Simulation summary

We ran DFT-HSE06 on fluorite-type PtSn2 (+0.75% biaxial strain in the (111) plane) and found that its cell volume per atom is 23 A^3/atom. When unstrained PtSn2 (Fm-3m) is measured, the volume is 22.19 Å³/atom (diffraction).
When orthorhombic SrNi2O3 (Cmmm, No. 65) is calculated with DFT-r2SCAN, the N(E) within ~0.2 eV of EF is 0.422 states/eV per atom, the degree of spin polarisation around EF is -40.62 % and the highest spin moment of any atom is 0.385 μB.